formula  space group  system  functional  computed band-gap energy [eV]  experimental value
Sr<sub>2</sub>Mg<sub>3</sub>O<sub>5</sub>  Immm  -  r2SCANh  3.2  -
SrAl<sub>2</sub>Te<sub>4</sub>  I422  -  r2SCAN-L  1.8  -
GaTiN  P4/mmm  no spin  DFT (r2SCAN)  0.0  -
Zr<sub>6</sub>MnInBi  P-6  -  PBEsol+DMFT  0.0  -
Li<sub>2</sub>O  P4<sub>2</sub>/mnm  -  hybrid DFT (HSE06)  5.2  Li2O (Fm-3m): band gap = 8.0 eV
Rb2Cd2H4ClF  I4/mmm  on the lattice of Rb2Mg2H4ClF  DFT (LDA)  0.0  -
Sb<sub>2</sub>Se  P-3m1  -  rev-vdW-DF2  0.0  -
IrCo<sub>5</sub>Ag<sub>2</sub>  Amm2  uniaxial strain ∥ [001]: +1%  HISS  0.0  -
SnZn<sub>3</sub>Te<sub>4</sub>  P-43m  -  DFT-PBEsol  0.0  -
SrCo<sub>2</sub>(PO<sub>4</sub>)<sub>2</sub>·2H<sub>2</sub>O  C2/m  -  hybrid DFT (HSE06)  4.6  -
La<sub>2</sub>Mn<sub>2</sub>CGe<sub>2</sub>  C2/m  (010)-oriented surface, 4.1-Å-thick slab  HISS  0.0  -
Na<sub>3</sub>PTe<sub>4</sub>  Pmn2<sub>1</sub>  -  PBEsol+D3(BJ)  0.9  -
ordered In<sub>0.5</sub>Ga<sub>0.5</sub>VO<sub>4</sub>  C2/m  -  r2SCAN+D3(BJ)-ATM  3.6  -
EuLuAuTe3  P21/m  -  hybrid DFT (HSE06)  0.4  -
Sn<sub>17</sub>Te<sub>7</sub>S<sub>24</sub>Cl<sub>20</sub>  P1  -  hybrid DFT (HSE06)  0.2  -
Au<sub>2</sub>CuGe  P4/mmm  -  DFT (r2SCAN)  0.0  -